Calculated properties

## layered hexagonal MgMoN2
vdW-DF3-opt1 results
V/N: 9.6 A^3/atom
measured: volume 9.68 Å³/atom (298 K, diffraction)